rMS-RPBEl run on Lu2VNiO6 (R-3) finished: net magnetic moment μ = 0.30 Bohr magnetons per atom
r²SCAN run on La6In5Sn (Cmmm) (remark: metallic, and in good metals electrons carry most of the heat) finished: B/G = 3.65, longitudinal sound velocity = 3.19 km s⁻¹, transverse speed of sound = 1.43 km s⁻¹, Debye sound velocity vD = 1.61 km s⁻¹, θ_Debye = 153 K, minimum lattice thermal conductivity = 0.34 W/m·K
r²SCAN run on Y8CuP5S3 (P63/mmc) finished: volume = 21.3 Å^3/atom
r²SCAN+rVV10 run on C20H34N6NiO4 (P-1) finished: electron DOS effective mass = 8.9 m_0, conduction band effective density of states Nc at room temperature = 6.6e+20 per cm³, spacing of the two lowest conduction bands in the spin channel of the CBM = 0.91 eV, energy offset to the CBM of the other spin channel = 0.01 eV, DOS effective mass m*_DOS (holes) = 10 m_0, VB effective density of states at room temperature = 8.1e+20 per cm³
r²SCAN run on CaCu5-type ThNi5 finished: absorptive part of the interband relative permittivity at 0.5 eV = 56, absorptive part of the interband relative permittivity at 0.75 eV = 52, absorptive part of the interband relative permittivity at 1 eV = 54, absorptive part of the interband relative permittivity at 1.25 eV = 45, absorptive part of the interband relative permittivity at 1.5 eV = 38, absorptive part of the interband relative permittivity at 2 eV = 28
r²SCAN run on Mn2FeIr (I-4m2) finished: elastic tensor component C11 = 219 GPa, elastic tensor component C12 = 107 GPa, elastic tensor component C13 = 137 GPa, elastic tensor component C33 = 221 GPa, elastic tensor component C44 = 124 GPa, elastic tensor component C66 = 126 GPa
r²SCAN+U+rVV10 run on Ni(NH3)4(NO2)2 (C2/m) finished: energy above the convex hull = 196 meV atom⁻¹, ρ = 1.97 g/cm3; vs measured: density 1.82 g/cm³ (trans, monoclinic, 295 K)
r²SCAN run on InGa6Sn2 (C2/m) finished: zz component of the In electric-field-gradient tensor in its principal axis system = -12.1 ×10²¹ V/m², (Vxx − Vyy)/Vzz at the In site = 0.47, magnitude of the In quadrupole coupling constant = 226 MHz, highest-frequency In NQR line = 37.0 MHz, zz component of the Sn electric-field-gradient tensor in its principal axis system = 12.9 ×10²¹ V/m², (Vxx − Vyy)/Vzz at the Sn site = 0.49
r²SCAN+rVV10 run on SrCaHgAs2 (Cmc21) finished: energy offset between the first and second valence bands = 0.09 eV
r²SCAN+rVV10 run on C5H6N2OS (P21/c) finished: volume = 9.9 Å^3/atom; vs measured: volume 9.91 Å³/atom (10 K, diffraction)
HSE06+D3 run on B2S2O9 (C2) finished: calculated band gap = 9.33 eV
r²SCAN+rVV10 run on Ga2SeS2 (I41md), at 300 kelvin finished: κL,a = 4.4 W/m·K, κL along b = 4.4 W/m·K, lattice thermal conductivity κl in the c direction = 4.1 W/m·K
HSE run on Ga2In2TeS3Se2 (P1) finished: calculated band gap = 2.08 eV
r²SCAN shifted to the HSE06 gap run on K2HfWO6 (Fm-3m) finished: energy at which direct absorption first reaches 10 per micrometre = 4.22 eV, α_direct at λ = 589 nm = 0.00 per μm, maximum theoretical PV efficiency for a 0.5-micrometer-thick absorber (direct absorption only) = 0.1 %
r²SCAN run on Hf6ZnAl (P4/mmm) finished: ⟨ε2^inter⟩ (800–2500 nm) = 50
r²SCAN + SOC run on MgCd3O4 (P-43m), holes (remark: The undoped crystal's own electrons and holes change the coefficient by 10 μV/K or more up to 10¹⁸ per cm³ at 600 K and up to 10¹⁹ at 900 K, and the second set's often at heavier doping and lower temperature too. Those values, of which some even have their sign reversed, hang on the gap, and on giving electrons and holes the same relaxation time. r2SCAN usually makes a gap too narrow. HSE06 gives these bands a gap of 1.83 eV) finished: thermopower S with 1e+18 carriers/cm³ at 600 K = 840 μV/K, thermopower S with 1e+19 carriers/cm³ at 600 K = 665 μV/K, thermopower S with 1e+20 carriers/cm³ at 600 K = 467 μV/K, thermopower S with 1e+21 carriers/cm³ at 600 K = 268 μV/K
r²SCAN+D3(BJ) run on HfH2S2 (C2/m) finished: calculated band gap = 1.59 eV
PET-OMat-S (machine-learned potential) run on PbCdSn2Te4 (P2/m), -1.6% axial strain in the [001] direction (remark: without LO-TO splitting) finished: ω_max(Γ) = 110 cm^-1
r²SCAN+rVV10 and r²SCAN run on CuHg2AlTe4 (Pmn21) finished: maximum longitudinal piezoelectric stress coefficient = 0.11 C/m², longitudinal d_max = 2.8 pC/N, max. piezo charge constant d (shear mode) = 6.2 pC/N, magnitude of the hydrostatic piezoelectric coefficient dh = 1.6 pC/N, largest longitudinal open-circuit electric field per unit uniaxial stress = 19.3 mV m/N, largest electromechanical coupling k_t² = 0.1 %
SCAN+rVV10 run on NaCoF6 (R-3) finished: calculated band gap = 0.00 eV
r²SCAN with HSE06 band edges run on Sr7GeN6 (Pbcn), Ge vacancy finished: zero-phonon line for electron capture in charge state +2 = 1.17 eV, relaxation energy E_rel (electron capture, initial charge +2) = 1.05 eV
GGA-PBEsol run on Li2BrClF8 (P-4) finished: conduction-band effective mass = 3.53 m_0
r²SCAN+rVV10 run on Cs2CaInSb2 (Ibam) finished: perceptual lightness L* = 63, CIELAB a* = 4, CIELAB b* = -4, chroma C* = 5
r²SCAN+U run on CaMg14NiO16 (Pmmm), at 300 kelvin finished: κL ∥ a (within one 100 nm grain) = 11 W/m·K, lattice contribution to the thermal conductivity along b within one grain of size 100 nm = 9.8 W/m·K, single-grain lattice thermal conductivity κl (c axis, 100 nm grain) = 10 W/m·K